| compound | space group | theory | result | experiment |
|---|---|---|---|---|
| CoNiBe₃ | No. 10 | r²SCAN | magnetic moment 0.0 μB per atom | - |
| CdI2-type PdTe₂ | - | r²SCAN | phonon-limited resistivity at 300 K 23 μΩ cm | resistivity 60 μΩ cm (CdI2 type, ceramic, 300 K, electrical resistivity) |